Calculated properties

| Compound | Space group | Theory | Remark | Result | observed |
|---|---|---|---|---|---|
| SrZrO3 | C2/m | r²SCAN | - | mean atomic volume 15.3 Å^3/atom | SrZrO3 (Pnma): volume 13.79 Å³/atom (diffraction) |
| La2Al2Ge2C | C2/m | r²SCAN | - | reflectivity at 450 nm 49 %; reflectivity at 550 nm 50 %; reflectivity at 633 nm 46 %; reflectivity at 650 nm 46 % | - |
| SrIrPtAl5 | Imm2 | r²SCAN | - | plasma energy 4.73 eV; rms electron group velocity at EF 6.44 ×10⁵ m/s; ρ0 × λ 15.0 ×10⁻¹⁶ Ω m²; minimum plasma energy ħω_p 3.84 eV; maximum plasma frequency 5.57 eV; electrical resistivity times electron mean free path (ρ·λ) for transport along the best axis 11.2 ×10⁻¹⁶ Ω m² | - |
| MgGeAs2O8 | C2/m | HSE | - | highest zone-center phonon frequency of the computed cell 984.1 cm⁻¹ | - |
| W3Lu on amorphous SiO2 | - | r2SCAN with HSE06 band edges | a learned potential made the glass; doubtful | hole Schottky barrier 5.757 eV | - |
| Sr2NiZnN | P4/mmm | r²SCAN | - | net magnetization 0.00 μ_B/atom | - |
| Sr2AgO2Br | R-3m | GGA-PBEsol | - | optical absorption threshold at 10 per micron 3.232 eV; optical reflectance for 589 nm light 14.22 %; n at 589 nm 2.211; extinction coefficient at 589 nm 0.000; n at 193 nm 2.211; extinction coefficient at 193 nm 0.652 | - |
| SrPtSbO6 | P312 | r²SCAN | - | site-projected magnetic moment of Pt 0.30 Bohr magnetons; site-projected magnetic moment of O 0.10 Bohr magnetons | - |